Calculations on LuNiSi2 (space group Cmcm) with r2SCAN meta-GGA yield a bare plasma frequency ω_pl of 4.87 eV, a Fermi-surface rms average of v_F of 6.63 ×10⁵ m/s, a product of resistivity and mean free path of 14.6 ×10⁻¹⁶ Ω m², an ω_p,min of 3.97 eV, an ω_p,max of 5.30 eV and a best-axis ρλ of 12.4 ×10⁻¹⁶ Ω m². Calculations on PdSe6I2(111) (space group P-1) with r2SCAN+rVV10 yield a surface ionization energy of 5.79 eV. Calculations on Hf4Fe2Bi5 (space group P2/m) with r2SCAN+rVV10 yield a mean Bader charge on hafnium atoms of 1.35 e, a mean Bader charge on iron atoms of -1.16 e and a mean Bader charge on bismuth atoms of -0.61 e. Calculations on an ultrathin sheet of Sn3Se2S4 (space group P-1) (2 ML) with PET-OMat-S+D3(BJ) (machine-learned potential) yield a cleavage energy E_cl of 0.34 J/m². With HISS, we obtain for Fe5Co4Si3 (space group Imm2) a magnetization M of 1.67 Bohr magnetons per atom. Calculations on double perovskite Sr2ScTaO6 (space group P21/c) with r2SCAN meta-GGA yield a n(Sc 3d) per atom summed over filled states of 1.2, a normalized first moment of the occupied Sc 3d projected density of states about the VBM of -2.39 eV, a n(Ta 5d) per atom summed over filled states of 2.4, a normalized first moment of the occupied Ta 5d projected density of states about the VBM of -3.32 eV, a n(O 2p) per atom summed over filled states of 5.1 and a normalized first moment of the occupied O 2p projected density of states about the VBM of -1.78 eV. Calculations on the 99Ru Mössbauer spectrum of Sr2RuAuN (space group P4/mmm) with r2SCAN meta-GGA yield a Ru isomer shift relative to Ru metal of 0.05 mm/s, a Ru quadrupole coupling constant of -1.67 mm/s, a principal component of the electric field gradient at the ruthenium site of -21.6 ×10²¹ V/m² and a (V_xx − V_yy)/V_zz at the Ru site of 0.00. With r2SCAN+rVV10, we obtain for a-Ta26Nb2.6O71.4 (remark: a learned potential made the glass) a dens. of 7.137 g cm⁻³, a tensile modulus of 93.572 GPa, an average cation coordination of 5.673, a mean nearest-neighbour bond distance of 1.957 Å and a ΔE_f of -3.006 eV atom⁻¹. With GGA-PBEsol, we obtain for RhPt2AlGa (space group Cmmm) (+2.4% biaxial strain in the (100) plane, other dimensions held) a N(E) within ~0.2 eV of E_F of 0.274 states/eV per atom, a strain-induced change in total energy of 21.53 meV per atom and a mean in-plane stress (negative in compression) of 9.502 GPa. With GGA-PBEsol, we obtain for La3Ni2O6 (space group I4/mmm) (-2.4% (001) biaxial strain) a cell volume per atom of 13.0 Å^3/atom. In the lab, unstrained La3Ni2O6 (I4/mmm) shows a volume of 13.83 Å³/atom (298 K, diffraction). With r2SCAN+U, scaled to measurement, we obtain for SrBeF4 (space group P21/c) (ion: Mn2+, site: Sr) a photoluminescence (PL) emission energy of divalent manganese from r2SCAN with a Hubbard U correction of 2.37 eV. Calculations on ordered Mg0.25Cd0.25Hg0.5Te (space group I-42m) with PET-MAD-S 1.6+D3(BJ) (machine-learned potential) (remark: without LO-TO splitting) yield a highest phonon wavenumber at q = 0 (without LO–TO splitting) of 249 cm^-1. With HSE06 + SOC, we obtain for holes in AlAsO4 (space group P3121) (remark: The holes are so heavy that they may hop rather than move in bands, which the calculation assumes) a thermopower at 900 K for a doping level of 1e+18 cm⁻³ of 892 μV K⁻¹, a thermopower at 900 K for a doping level of 1e+19 cm⁻³ of 694 μV K⁻¹, a thermopower at 900 K for a doping level of 1e+20 cm⁻³ of 495 μV K⁻¹ and a thermopower at 900 K for a doping level of 1e+21 cm⁻³ of 298 μV K⁻¹. With HSE06 hybrid DFT, we obtain for KAuF4 (space group I4/mcm) a high-frequency dielectric constant of 2.21, a refr. index of 1.49, an optical anisotropy Δn of 0.045, a sub-gap reflectivity R of 0.038 and a clamped-ion polarisability of 7.02 Å³ per formula unit. Calculations on TiTa2O6 (space group P42/mnm) with r2SCAN+U yield a highest phonon frequency ω_max of 819 cm^-1, an average phonon frequency of 354 cm^-1, a Debye temperature from the mean phonon frequency of 679 K, a maximum phonon gap of 0 cm^-1, an E_ZPE of 65.8 meV per atom and a constant-volume specific heat (Cv, 298 K) of 0.341 J g⁻¹ K⁻¹. Calculations on Ru2Si(001) on top of ilmenite-type CaSnO3(01-12), fit 2 with r2SCAN+rVV10 with HSE06 band edges (remark: this method failed a lab check: a barrier's change between two metals on one substrate) yield an electron Schottky barrier of 1.33 eV and a hole Schottky barrier of 3.47 eV.